DFT results

When monoclinic PdKRb2Cl5F in Cm is calculated with vdW-DF2, the volume per atom is 28.6 A^3/atom.
When rhombohedral AlPt4Sc2La in R-3m is calculated with r2SCAN, the shear modulus is 33.3 GPa, the Young's modulus (Y) is 90.6 GPa, the Poisson's ratio σ is 0.36, the calculated density is 11.1 g/cm3, the bulk modulus B is 103 GPa and the Ranganathan–Ostoja-Starzewski anisotropy index is 0.52.
When monoclinic TlBrCl4 in C2/c is calculated with HSE06, the calculated band gap Eg is 2.68 eV.
When monoclinic BiCaSe2Br in C2/m is calculated with r2SCAN, the E_form is -1.35 eV atom⁻¹.
Experiment gives MgNb2O6 (Pbcn) a volume of 11.31 Å³/atom (diffraction). We ran r2SCAN on monoclinic magnesium niobate in P21/c and found that its volume per atom is 11.4 A^3/atom.
When monoclinic TbSmRb2O4 in P2/m is calculated with r2SCAN, the nearest-neighbour Tb–O distance is 2.33 Å, the nearest-neighbour Sm–O distance is 2.37 Å and the nearest-neighbour Rb–O distance is 2.92 Å.
We ran DD-RSH-CAM on rhombohedral SnNa2TeO6 in R3 (+2% uniaxial strain along [0001]) and found that its calculated band gap Eg is 6.61 eV.
We ran r2SCAN on monoclinic sodium orthothioborate in C2/c and found that its electron density-of-states effective mass is 2.9 m_0, its conduction-band effective DOS at 300 K is 1.3e+20 cm^-3, its spacing of the two lowest CBs is 0.28 eV, its hole effective mass mh* is 2.3 m_0, its hole DOS mass mdh is 5.4 m_0 and its 300 K effective density of valence-band states NV is 3.1e+20 cm^-3.